First-principles data

Within PBEsol, hexagonal W4Mo3N7 in P-6m2, #187 (biaxially strained by +1.2% in the (11-20) plane) is found to have a N(E) within ~0.4 eV of EF of 0.549 states/eV per atom, a strain energy of 6.992 meV/atom and a mean in-plane stress σ∥ (positive = tensile) of 9.246 GPa.
Within PBE, cubic NaCoH3 in Pm-3m, #221 is found to have a total magnetic moment per atom of 0.0 μB per atom.
Within rev-vdW-DF2, Bi substituting for Ge (site 1 of 2) in Ge3SiO8 in C2/m (1 in 9) (remark: doubtful) is found to have a M_tot per cell of 0.925 Bohr magnetons.
Within PBEsol, trigonal GaSbBP3 in P3m1, #156 is found to have a lowest Γ-point phonon frequency excluding acoustic modes (imaginary reported as negative) of 40.75 cm^-1.
Within r²SCAN, cubic Mg2CoH6 in Fm-3m, #225 is found to have a maximum local magnetic moment of 0.41 Bohr magnetons, a volume magnetization μ0M of 0.11 T, a magnitude of the spin polarisation of the Fermi-level density of states of 11 % and an energy of the lowest non-ferromagnetic order relative to the ferromagnetic state of 2 meV per magnetic atom.
Experiment gives KF (Fm-3m) at ambient pressure a highest zone-centre phonon of 185.8 cm⁻¹. Within PBEsol, rock-salt KF (pressurized to 9 GPa) (remark: without LO-TO splitting) is found to have an ω_max(Γ) of 269 cm^-1.
Within HSE06, orthorhombic CsAuO2 in Cmcm, #63 is found to have a calculated Eg^dir of 3.65 eV.
Within PBE, orthorhombic TaCoB3 in Cmcm, #63 is found to have an average volume per atom of 9 A^3/atom.
In the lab, TlBF4 (Pnma) shows a volume of 16.96 Å³/atom (diffraction). TlBF4 in Pnma was studied in r2SCAN+rVV10, where its average volume per atom equals 15 A^3/atom.
tetragonal ScBN2 in P4/mmm, #123 was studied in MS2 (remark: doubtful: it includes the strain energy of another functional's geometry), where its ΔHf equals 0.1 eV/atom.
orthorhombic K2CuBi in Cmcm, #63 was studied in r2SCAN+rVV10, where its density equals 4.39 g cm⁻³, its energy above the lowest-energy combination of other phases equals 85 meV/atom and its E_coh equals 2.42 eV/atom.
rhombohedral LiPt2Se3 in R-3m, #166 was studied in r²SCAN, where its ΔHf equals -0.6 eV/atom.
Within PET-OMat-S (machine-learned potential), trigonal Ru2RhAg in P3m1, #156 (remark: without LO-TO splitting) is found to have an ω_max(Γ) of 249 cm^-1.
LiMg2AgC6 in P-1 was studied in HSE06, where its calculated Eg equals 3.9 eV.
Within LDA, trigonal Sc6InGa2N9 in P-31m, #162 (remark: doubtful: it includes the strain energy of another functional's geometry) is found to have a ΔHf of -1.6 eV/atom.
A freestanding sheet of rhombohedral BiScSe2Te in R3m, #160 (layer count 3) was studied in PBE+D3(BJ), where its energy of cleavage equals 0.6 J/m2.